r2SCAN+rVV10 with HSE06 band edges run on Ag(111) on top of Ta3N5(001) (remark: this method failed a lab check: a barrier's change between two metals on one substrate) finished: n-type Schottky barrier = 0.64 eV, p-type Schottky barrier = 1.59 eV
DFT (r2SCAN) run on PdRuTi2Sb2 (space group I-42d) finished: ε_inf = 19.2, ionic contribution to the dielectric constant = 9.85, refractive index = 4.38, birefringence δ = 0.015, reflectivity below the band gap = 0.395, electronic dipole polarizability = 23.7 Å³ per formula unit
DFT (r2SCAN) run on Pd4Ca4As3 (space group C2/c) finished: DOS at the Fermi level = 0.30 per eV per atom
r2SCAN with HSE06 band edges run on SnCd2SiP4 (space group I-4), missing Cd atom, crystallographic site 2c, frac. coords. [0, 0.5, 0.25] finished: charge-state transition level (-2/-1) referenced to the VBM = 0.69 eV, charge-state transition level (-2/-1) under the CBM = 1.26 eV
DFT (PBEsol) run on B1 AlN, [110] axis strained uniaxially by -3% finished: atomic volume = 8.1 Å3/atom; vs measured: unstrained AlN (P63mc): volume 10.43 Å³/atom (diffraction)
r2SCAN+rVV10 run on CaBa3Se4 (space group Cmmm) finished: electron effective mass along the b axis = 0.38 m₀, m_e*[001] = 0.50 m₀, electron effective mass along a = 0.51 m₀
r2SCAN shifted to the HSE06 gap run on KBCF6 (space group P21/c) finished: refractive index n along [010] at λ = 589 nm = 1.37, index of refraction at 589 nm for light polarized 36° from the c-axis = 1.38, refractive index at 589 nm for light polarized at 49° to a = 1.39
r2SCAN+D3(BJ) run on SnAl2CaO6 (space group R3) finished: ε_s = 11.7
hybrid DFT (HSE06) run on AlLaO3 (space group R-3c), diffusion of interstitial Hf, rhombohedral, doubly positive, unpaired electrons: 2 (remark: In HSE06 the form with 0 unpaired electrons is 0.05 eV lower, and its own barrier is 2.66 eV) finished: three-dimensional migration energy = 2.32 eV
r2SCAN+rVV10 run on C8H23AgN2O5 (space group P-1) finished: zz component of the Ag electric-field-gradient tensor in its principal axis system = -21.7 ×10²¹ V/m², asymmetry parameter of the electric field gradient at Ag = 0.21
DFT (r2SCAN) run on Au2CaSr2 (space group P4/mbm) finished: stiffness coefficient c11 = 55.9 GPa, stiffness coefficient c12 = 26.0 GPa, stiffness coefficient c13 = 31.8 GPa, stiffness coefficient c33 = 52.3 GPa, stiffness coefficient c44 = 20.2 GPa, stiffness coefficient c66 = 16.3 GPa
DFT (PBEsol) run on AlGa3Ba2 (space group Fmmm), neutral missing Ba atom (next to 2 Al and 10 Ga), 24-atom simulation cell, with respect to the elemental phases finished: formation energy = 3.19 eV
r2SCAN+rVV10 with HSE06 band edges run on PdBaTe (space group I41md), F on the Te site finished: charge-state transition level (0/+1) referenced to the VBM = 0.89 eV, charge-state transition level (0/+1) under the CBM = 0.18 eV
r2SCAN+rVV10 run on C6H13N3O2S (space group P-1) finished: E_above_hull = 168 meV per atom, cohesive energy E_c = 4.28 eV/atom, theoretical density = 1.45 g/cm^3
DFT (r2SCAN) run on LiKCN2 (space group P2/c) finished: hole mass along the b-axis = 0.84 m₀, hole effective mass m_h* normal to the (001) plane = 4.7 m₀, a-axis hole mass m_h,a = 22 m₀
PET-OMat-S (machine-learned potential) run on GaMnGe (space group P4/nmm), [110], [001] shear strain component = +2.25% finished: lowest Γ-point phonon frequency excluding acoustic modes (imaginary reported as negative) = 85.06 cm^-1
DFT (r2SCAN) run on face-centered cubic Au finished: ω_p = 9.1 eV, Fermi-surface rms of the electron group velocity = 1.44 ×10⁶ m/s, total density of states at E_F (spin up + spin down) = 0.27 per eV per atom, total e–ph coupling constant = 0.21, transport EPC parameter = 0.21, median phonon energy weighted by α_tr²F(ω)/ω = 8.5 meV; vs measured: plasma energy 8.7 eV, electron–phonon coupling constant 0.13 (femtosecond pump-probe reflectivity)
r2SCAN+U run on Mo2Y5O12 (space group Pmn21), temperature: 300 K finished: median mean free path of heat carriers = 58 nm, median heat-carrier speed = 3.5 km/s, median relaxation time of heat-carrying phonons = 14 ps
DFT (r2SCAN) run on Mg2Na14S9 (space group P-3) finished: in-plane (ab) electron effective mass = 0.33 m₀, m_e*[001] = 0.34 m₀
B3LYP run on L12 Rh3Zr (space group Pm-3m) finished: ΔH_f = -0.91 eV/atom
DFT (r2SCAN) run on SnNi2Ti2Sb (space group R3m) finished: average imaginary part of the interband relative permittivity (800–2500 nm) = 4.2
r2SCAN with HSE06 band edges run on a-SiO2/Sr3Ni interface (remark: a learned potential made the glass; doubtful) finished: p-type Schottky barrier = 6.383 eV
hybrid DFT (HSE06) run on SnBeAs2 (space group I-42d), constrained to the BeSnP2 lattice finished: calculated minimum direct energy gap = 1.270 eV
HSE06 with spin–orbit coupling run on IrSbS4 (space group C2/m), hole transport finished: maximum S²σ/τ at 300 K = 40 ×10¹⁰ W/(m K² s), maximum S²σ/τ at 600 K = 67 ×10¹⁰ W/(m K² s), maximum S²σ/τ at 900 K = 78 ×10¹⁰ W/(m K² s)
HISS run on Nb6TaZr (space group Amm2), [001], [010] shear strain component = +1.2% finished: density of electronic states g(E) within roughly 0.2 eV on either side of the Fermi level = 0.988 states/eV per atom, strain energy = 0.211 meV per atom, σ_shear = 0.370 GPa
r2SCAN+rVV10 run on C12H40As2Mn3N8S8 (space group P-1) finished: n(S 3p) per atom summed over filled states = 4.7, mean energy of the filled sulfur 3p states measured from the valence band edge = -2.83 eV
r2SCAN+rVV10 run on Ce3LaCs4Se8 (space group R-3m) finished: E_above_hull = 0.0 meV per atom, cohesive energy E_c = 4.67 eV/atom, theoretical density = 5.09 g/cm^3
DFT (PBEsol) run on PtRuP, (110)-oriented slab, thickness ≈ 8 Å, Au substituted for the outermost Pt finished: ⟨d_NN⟩ = 2.338 Å, vertical height h between the lowest and highest atoms = 6.167 Å, d_NN between a substituted site and the rest of the film = 2.464 Å
PBEsol+DMFT run on CuFe3Sb12 (space group R-3), neutral missing Fe atom, supercell size: 32 atoms finished: maximum dynamically screened moment of a d shell in the paramagnetic state = 0.595 μ_B, largest instantaneous d-shell moment m_inst = 1.762 μ_B
DFT (PBEsol) run on Al3Ga5P8 (space group R3m) finished: ε_s = 11.8
DFT (r2SCAN) run on In2RuMg8 (space group Immm), ruthenium-99 Mössbauer spectra finished: Ru isomer shift relative to Ru metal = -0.43 mm/s, Ru quadrupole interaction eQV_zz = -0.37 mm/s, zz component of the Ru electric-field-gradient tensor in its principal axis system = -4.71 ×10²¹ V/m², asymmetry parameter of the electric field gradient at Ru = 0.26
r2SCAN+U run on Mo2SrBa3O9 (space group P-3m1) finished: E_above_hull = 35 meV per atom, theoretical density = 6.05 g/cm^3